Simulation summary

Task: estimate the r2SCAN+rVV10 result for Sr5SnTe6 (C2/m).
Answer: cell volume per atom 36 Å3/atom

Q: What does DFT-r2SCAN give for α-ThSi2-type LaSi₂?
A: The cell volume per atom is 22 Å3/atom.

Task: estimate the r2SCAN+D3(BJ) result for orthorhombic MoF₆ (-0.75% axial strain in the [001] direction) (remark: doubtful: the pseudopotential, basis or grid may have caused an error).
Answer: cell volume per atom 13 Å3/atom
When unstrained MoF6 (Pnma) is measured, the volume is 14.16 Å³/atom (diffraction).

Task: estimate the MACE-MPA-0 (machine-learned potential) result for Sr₂AuHg₃ (Imm2).
Answer: cell volume per atom 29 Å3/atom

Q: What does r2SCAN+rVV10 give for C₈H₈CuN₆O₄ (P2₁/c)?
A: The cell volume per atom is 10 Å3/atom.

Q: What does SOGGA give for Li₂MgHgBi₂ (P4̄m2)?
A: The cell volume per atom is 26 Å3/atom.

Q: What does PET-OMat-S (machine-learned potential) give for Sn₆SSe₄Te (P3m1)?
A: The cell volume per atom is 28 Å3/atom.

Task: estimate the rev-vdW-DF2 result for Nb₂Sn₃SSe₉ (P3m1).
Answer: cell volume per atom 24 Å3/atom

Q: What does DFT-r2SCAN give for Ca₃TeO₆ (R3̄)?
A: The cell volume per atom is 14 Å3/atom.

Task: estimate the vdW-DF2 result for Ca2P (R-3m).
Answer: cell volume per atom 36 Å3/atom

Q: What does DFT-r2SCAN give for W2IrCo (P4/mmm)?
A: The cell volume per atom is 14 Å3/atom.

Q: What does DFT-PBEsol give for AuIn₂ (Pnma) (-1% isotropic strain within the (001) plane)?
A: The cell volume per atom is 22 Å3/atom.
As measured, unstrained AuIn2 (Fm-3m) has a volume of 22.91 Å³/atom (diffraction).

Task: estimate the DFT-r2SCAN result for ScMn₂Si₂ (Pbcm).
Answer: cell volume per atom 14 Å3/atom

Q: What does r2SCAN+rVV10 give for WSe₅ (P1̄)?
A: The cell volume per atom is 27 Å3/atom.

Q: What does DFT-PBEsol give for Zn₂Mg₂SSe₃ (P3m1)?
A: The cell volume per atom is 23 Å3/atom.

Task: estimate the SCAN+rVV10 result for Mg₅Pd (P6̄2m).
Answer: cell volume per atom 19 Å3/atom